Ba(OH)2·H2O [Pm]
functional: r²SCAN+rVV10, quasi-harmonic to first order
r2SCAN-calculated average linear thermal expansivity at T = 300 K: 27.5 ppm/K
Grüneisen γ (300 K, r²SCAN): 1.48

CaIn$_2$Te$_3$ [Immm]
functional: r²SCAN+rVV10
smallest principal plasma frequency ħω_p: 2.98 eV
solar absorptance of a flat surface: 58 %
−Re(ε)/Im(ε) at a wavelength of 1064 nm: 0.68
reflectivity R(λ = 1064 nm): 43 %
luminous transmittance in daylight (10 nm film): 37 %
reflectance contrast between polarisations at 1064 nm: 83 points

MnPt$_2$Be [P4/mmm]
functional: r²SCAN
total magnetic moment per atom: 0.00 Bohr magnetons per atom

W2Ta [P-3m1]
functional: GGA-PBEsol
remark: without LO-TO splitting
maximum zone-center phonon frequency (no LO-TO splitting): 193 cm^-1

α-aluminium fluoride [R$\bar{3}$c], same cell size and shape as GaF$_3$
functional: GGA-PBEsol
conduction-band effective mass: 0.54 m_e

Y$_3$Mn$_2$Co$_{13}$ [Cmmm]
functional: r²SCAN
density: 7.39 g/cc
crystal binding energy relative to isolated atoms: 4.56 eV per atom
total DOS at the Fermi energy: 0.78 per eV per atom

BeAs [F-43m]
functional: r²SCAN+rVV10
smallest principal plasma frequency ħω_p: 7.29 eV
solar absorptance of a flat surface: 14 %
−Re(ε)/Im(ε) at a wavelength of 633 nm: 4.64
reflectivity R(λ = 633 nm): 90 %
luminous transmittance in daylight (10 nm film): 65 %
reflectance contrast between polarisations at 633 nm: 0 points

Rb$_2$ZrSCl$_4$ [P4/mmm]
functional: r²SCAN
density: 2.80 g/cc
crystal binding energy relative to isolated atoms: 4.07 eV per atom

Ga$_3$S$_3$Br$_2$Cl [P2$_1$]
functional: GGA-PBE
total magnetic moment per atom: 0.00 Bohr magnetons per atom

CuI with Li impurities at 10^16 cm⁻³, grown at 225 °C under conditions corresponding to 0.7 on a scale from anion-poor (0) to anion-rich (1)
functional: HSE (33% exact exchange) with PBEsol spin-orbit shift
E$_A$ − E$_V$: 0.150 eV

cubic perovskite rubidium tin iodide
functional: GGA-PBEsol
density: 4.180 g/cc
average nearest-neighbor distance: 3.328 Å
cell parameter a: 6.148 Å
Sn-site bond length averaged over the 6 nearest neighbours: 3.074 Å

BaGaSiH [P$\bar{3}$m1]
functional: r²SCAN+D3
total magnetic moment per atom: 0.00 Bohr magnetons per atom

NaSbTe$_2$ [Fdd2]
functional: HSE
E$_f$: -0.51 eV per atom

CuS (copper monosulfide) [P6$_3$/mmc]
functional: PET-OMat-S (machine-learned potential)
frequency of the lowest Γ-point optical mode (negative values denote imaginary frequencies): 97.43 cm^-1

rocksalt hafnium carbide [Fm$\bar{3}$m], biaxially strained by +1% in the (110) plane, cell otherwise fixed
functional: GGA-PBEsol
e-ph coupling constant: 0.185
electron mean free path at 300 K: 22.31 nm

BN [F-43m]
functional: rVV10
cell volume per atom: 6.0 Å³ per atom
lab value: volume 5.91 Å³/atom (diffraction)

NaSrBiI$_2$ [I4/mmm]
functional: r²SCAN+rVV10
density: 5.51 g/cc
energy relative to the most stable decomposition products: 15 meV atom⁻¹
crystal binding energy relative to isolated atoms: 3.09 eV per atom
total DOS at the Fermi energy: 0.09 per eV per atom

BiTeCl (bismuth tellurochloride) [P6$_3$mc], ultrathin sheet, number of layers: 3
functional: PBE+D3(BJ)
cleaving energy: 0.39 J m-2

IrPtBe$_2$ [Fm$\bar{3}$m]
functional: r²SCAN
theoretical E$_g$: 0.00 eV

Pt$_2$TiGa [Fm$\bar{3}$m]
functional: the learned potential PET-MAD, at its own relaxed structure and not DFT's
MLFF-relaxed volume: 15.15 Å³ per atom
ML-potential formation energy at its own relaxed geometry: -0.839 eV per atom
energy above hull after MLIP-only relaxation: 47 meV atom⁻¹

ZrVC$_2$ [P4/mmm]
functional: PET-OMat-S (machine-learned potential)
single-crystal elastic constant C44: 152.0 GPa
polycrystalline Poisson's ratio ν (Hill average): 0.219
longitudinal wave speed c$_L$ in a polycrystal: 8.569 km/s
polycrystalline shear wave velocity: 5.138 km/s
θ$_D$ from elastic constants: 758.3 K

NaCl-type sodium bromide
functional: GGA-PBEsol
m$_h$* (harmonic average over directions): 0.948 m_e
shear modulus (VRH average): 12.51 GPa
isotropic Young's modulus in the Voigt–Reuss–Hill (VRH) scheme: 31.60 GPa
single-crystal elastic constant C11: 47.12 GPa
single-crystal elastic constant C12: 9.74 GPa
single-crystal elastic constant C44: 9.51 GPa
lab value: shear modulus 11.6 GPa, Young's modulus 29 GPa, C11 40.37 GPa (NaCl type, single crystal, 298 K, adiabatic), C12 10.01 GPa (cubic, single crystal, 300 K), C44 9.98 GPa (300 K)

YbZn$_2$Al$_2$ [I4/mmm]
functional: r²SCAN
bulk modulus B$_0$: 76 GPa

InGaMgO4 [R3m], +1.2% shear strain between [1-100] and [0001]
functional: GGA-PBE
theoretical minimum direct energy gap: 1.909 eV